Calculated properties

At the r²SCAN level, Y4FePd [C2/c] shows a maximum local spin magnetic moment μ_spin within a sphere of 2.36 Bohr magnetons.
According to r²SCAN, Ag₃AuIn₃O₈ [P1̄, #2] has a maximum local spin magnetic moment μ_spin within a sphere of 0.29 Bohr magnetons.
At the r²SCAN level, WCo3 [I4/mmm] shows a maximum local spin magnetic moment μ_spin within a sphere of 1.30 Bohr magnetons.
According to r²SCAN, Gd₂Sn₂O₇ [Fd3̄m, #227] has a maximum local spin magnetic moment μ_spin within a sphere of 6.85 Bohr magnetons, an average spin splitting in the highest 1 eV of occupied states of 0.032 eV, an average spin splitting within 1 eV above the conduction band minimum of 0.019 eV and an energy difference E_non-AM − EAM between the most stable non-altermagnetic and altermagnetic orders of 0.0 meV per magnetic atom. In the lab, it shows an ordered moment of 6 μB (pyrochlore, for Gd, 0.1 K, powder neutron diffraction).
According to r²SCAN, CoSi [Pnma] has a maximum local spin magnetic moment μ_spin within a sphere of 0.71 Bohr magnetons and an energy difference E_non-AM − EAM between the most stable non-altermagnetic and altermagnetic orders of -34 meV per magnetic atom.
At the r²SCAN+U level, KNi(SO₄)₂ [P3̄, #147] shows a maximum local spin magnetic moment μ_spin within a sphere of 1.40 Bohr magnetons.
According to r²SCAN+rVV10, Tl₂PuTe₃ [C2/m, #12] has a maximum local spin magnetic moment μ_spin within a sphere of 4.68 Bohr magnetons.
According to r²SCAN, EuCoGe₃ [I4mm, #107] has a maximum local spin magnetic moment μ_spin within a sphere of 6.71 Bohr magnetons.